Calculated properties

NiSbAs [Pmn21], (010) surface, 9.8 Å film by PBEsol+DMFT → electronic specific-heat coefficient γ 2.202 mJ/(mol K²)
Co2LiSi [Fm-3m] by PBEsol+DMFT → electronic specific-heat coefficient γ 4.780 mJ/(mol K²)
TiNiAs [P63/mmc] by PBEsol+DMFT → electronic specific-heat coefficient γ 5.460 mJ/(mol K²)
HfZrRu2N4 [P3m1] by PBEsol+DMFT → electronic specific-heat coefficient γ 7.008 mJ/(mol K²)
LaY2Co2B2O3 [I4/mmm], biaxial ε_∥ = +1%, (001) plane by PBEsol+DMFT → electronic specific-heat coefficient γ 8.37 mJ/(mol K²)
AuPd2 [Fm-3m] by PBEsol+DMFT → electronic specific-heat coefficient γ 11.724 mJ/(mol K²)
Ni8Sb [I4/mmm], (001) face, 5.4 Å thin film by PBEsol+DMFT → electronic specific-heat coefficient γ 255.96 mJ/(mol K²)
Nb4NiP [P4/mcc] by PBEsol+DMFT → electronic specific-heat coefficient γ 12.234 mJ/(mol K²)
Pd3Cd [P63/mmc] by PBEsol+DMFT → electronic specific-heat coefficient γ 2.420 mJ/(mol K²)
MnFeCoNi [I-4m2] by PBEsol+DMFT → electronic specific-heat coefficient γ 70.40 mJ/(mol K²)
CaRhAs [P213], under an applied pressure of 6 GPa by PBEsol+DMFT → electronic specific-heat coefficient γ 1.641 mJ/(mol K²)
TaWCo4 [P63mc], (10-10) face, 4.0 Å thin film by PBEsol+DMFT → electronic specific-heat coefficient γ 81.36 mJ/(mol K²)
ScV2N3 [Immm], on the lattice of ScTi2N3 by PBEsol+DMFT → electronic specific-heat coefficient γ 18.084 mJ/(mol K²)
Mo2Al3 [C2/m] by PBEsol+DMFT → electronic specific-heat coefficient γ 9.275 mJ/(mol K²)
CaYRh2 [Fm-3m] by PBEsol+DMFT → electronic specific-heat coefficient γ 3.332 mJ/(mol K²)
ZrRuFeSn [F-43m] by PBEsol+DMFT → electronic specific-heat coefficient γ 0.896 mJ/(mol K²)
TiAgSn [F-43m], cell parameters taken from ScAgSn by PBEsol+DMFT → electronic specific-heat coefficient γ 15.396 mJ/(mol K²)
Co3CuAl4 [P4/mmm] by PBEsol+DMFT → electronic specific-heat coefficient γ 8.000 mJ/(mol K²)
HfTaNb [I4mm] by PBEsol+DMFT → electronic specific-heat coefficient γ 10.278 mJ/(mol K²)
V2MoZn [Immm] by PBEsol+DMFT → electronic specific-heat coefficient γ 4.804 mJ/(mol K²)
PdTe (palladium monotelluride) [R-3m] by PBEsol+DMFT → electronic specific-heat coefficient γ 2.418 mJ/(mol K²) [lab value: PdTe (P63/mmc): Sommerfeld coefficient 6.3 mJ/(mol K²) (below 10 K, from the heat capacity, on a polycrystal)]
TiV3W8 [P-4m2] by PBEsol+DMFT → electronic specific-heat coefficient γ 45.65 mJ/(mol K²)
TiWSi [I4mm] by PBEsol+DMFT → electronic specific-heat coefficient γ 3.447 mJ/(mol K²)
Ca2La2Ru [P4/mmm] by PBEsol+DMFT → electronic specific-heat coefficient γ 10.320 mJ/(mol K²)